- akermanite MgCa2Si2O7: DFT (r2SCAN) refractive index for light polarized perpendicular to the c axis 1.656, nc 1.664 [observed: refractive index 1.632 (at 589 nm, in the basal plane), refractive index 1.64 (åkermanite, at 589 nm, along c, synthetic)]
- BeZnSi2As4 (I-4): DFT (r2SCAN) refractive index for light polarized perpendicular to the c axis 3.197, nc 3.235
- Zn2Ti3O8 (P63mc): DFT (r2SCAN) refractive index for light polarized perpendicular to the c axis 2.412, nc 2.027
- NaDy(SO4)2·H2O (P3121): DFT (r2SCAN) refractive index for light polarized perpendicular to the c axis 1.581, nc 1.636